| Formula | Space group | Case | Functional | Remark | Calculated bandgap [eV] | measured |
|---|---|---|---|---|---|---|
| Mg3SSe2 | No. 9 | - | TASK | - | 5.14 | - |
| Al2SSeTe | No. 8 | in the unit cell of Ga2SSeTe | GW (G₀W₀@HSE06) | - | 2.86 | - |
| Hf-Ti-Nb-Sn compound HfTiNbSn | No. 99 | (001) plane strained biaxially by -1.6% | r2SCAN+SOC | - | 0.00 | - |
| PbRbBr2Cl | No. 140 | - | r2SCAN+rVV10 | - | 2.51 | - |
| Cr2Ti4C3P3 | No. 15 | - | DFT (r2SCAN) | - | 0.00 | - |
| bismuth manganese trioxide (BiMnO3) | No. 15 | - | hybrid DFT (HSE06) | - | 1.66 | band gap = 0.9 eV (monoclinic distorted perovskite, powder, soft X-ray emission and absorption) |
| Ag6SeF12 | No. 148 | - | hybrid DFT (HSE06) | - | 0.00 | - |
| Ga3In3PSb5 | No. 25 | (001) in-plane biaxial strain of -3.6%, no out-of-plane cell relaxation | N12-SX | - | 0.00 | - |
| rubidium lanthanum tin sulfide (RbLaSnS4) | No. 11 | - | hybrid DFT (HSE06) | - | 3.08 | - |
| HfO2 | Pca21 | - | hybrid DFT (HSE06) | - | 6.01 | HfO2 (phase not stated): band gap = 5.9 eV |
| Sr-Cd compound SrCd4 | No. 139 | in the unit cell of SrIn4 | hybrid DFT (HSE06) | - | 0.00 | - |
| HfZr5Ru4 | P4/mmm | (110) surface, 4.6 Å film | r2SCAN+SOC | - | 0.00 | - |
| Sn-Pb compound Sn7Pb | No. 215 | - | hybrid DFT (HSE06) | - | 0.00 | - |
| fluorite cadmium difluoride | - | uniaxial strain ε = -1.5% along [111] | DD-r2SCANH | - | 7.42 | unstrained CdF2 (Fm-3m): band gap = 8.0 eV (approximate value) |
| CaAsP2 | No. 2 | - | hybrid DFT (HSE06) | - | 0.36 | - |
| Fe-Ir-Ga compound Fe2IrGa | No. 216 | - | DFT (r2SCAN) | - | 0.00 | - |
| tribarium tungstate (Ba3WO6) | No. 14 | - | DFT (r2SCAN) | - | 3.28 | - |
| rubidium lead chromium chloride (RbPbCrCl6) | No. 149 | - | hybrid DFT (HSE06) | - | 3.44 | - |
| 3R-CuCNS | - | uniaxial strain ε = +0.8% along [11-20] | GLLB-SC | - | 4.11 | unstrained CuCNS (beta, hexagonal (rhombohedral), R3m): band gap = 3.6 eV (powder, UV-visible absorption) |
| lanthanum magnesium cobalt germanide (LaMgCo2Ge2) | No. 99 | - | DFT (r2SCAN) | - | 0.00 | - |
| MgCu2GeTe4 | I-42m | +4.5% biaxial strain in the (001) plane, other dimensions held | PBEsol+D3(BJ) | - | 0.00 | - |
| Cd2SnSiP4 | I-4 | - | hybrid DFT (HSE06) | - | 1.96 | - |
| Ti-In compound TiIn7 | No. 225 | - | hybrid DFT (HSE06) | - | 0.00 | - |
| calcium iron nickel carbide (Ca4FeNi2C5) | No. 12 | (001) plane strained biaxially by +1.5% | hybrid DFT (HSE06) | not the ground state | 0.00 | - |
| LaAlSe2 | Cm | - | PBE0 | - | 1.39 | - |
| HPbSI | No. 12 | - | optPBE-vdW | - | 1.93 | - |
| carborundum (SiC) | No. 44 | - | hybrid DFT (HSE06) | - | 1.23 | SiC (4H, P63mc): band gap = 3.27 eV |
| Mo-Al compound MoAl2 | No. 63 | - | hybrid DFT (HSE06) | - | 0.00 | MoAl2 (phase not stated): band gap = 0 eV (metallic, no gap) |
| niobium cobalt germanide (NbCoGe) | No. 62 | (001) surface, 10.6 Å slab | hybrid DFT (HSE06) | - | 0.00 | - |
| RbCsGeF6 | No. 149 | - | hybrid DFT (HSE06) | - | 8.04 | - |
| Ga4ZnAs4S | No. 160 | - | an optimally tuned hybrid with spin-orbit coupling | - | 1.49 | - |
| molybdenum cobalt nickel silicide (Mo3Co2NiSi3) | No. 156 | uniaxial strain ε = +1% along [1-100] | HISS | - | 0.00 | - |